Calculated properties

crystal	symmetry	method	average volume per atom [A^3/atom]	lab value
MgSO4	I-4, no. 82	LDA	16.5	MgSO4 (Pnma): volume 11.35 Å³/atom (293 K, diffraction)
MnBe4P	F-43m, no. 216	r2SCAN	8.3	-